First-principles data

fluorite-type Ga2Pt (space group Fm-3m) (ε_biax = -2% in the (110) plane) was studied in PBEsol, where its bulk resistivity at room temperature equals 11.4 μΩ-cm. Experimentally, unstrained Ga2Pt (Fm-3m) has a resistivity of 19.05 μΩ cm (single crystal, 293 K, four-probe).
Within PBE, hexagonal CeIn2Ni3 (space group P6/mmm) is found to have a crystal density of 8.38 g/cm³, an energy relative to the most stable decomposition products of 109 meV atom⁻¹, a cohesive energy (E_coh) of 4.13 eV per atom and a N(E_F) of 1.27 per eV per atom.
tetragonal HMgPt (space group P4/mmm) was studied in PBEsol, where its atomic volume equals 11.5 Å3/atom.
rhombohedral CNNaO (space group R3m) (7.5 GPa) was studied in SCAN, where its hole effective mass (harmonic mean over directions) equals 1.850 m_0.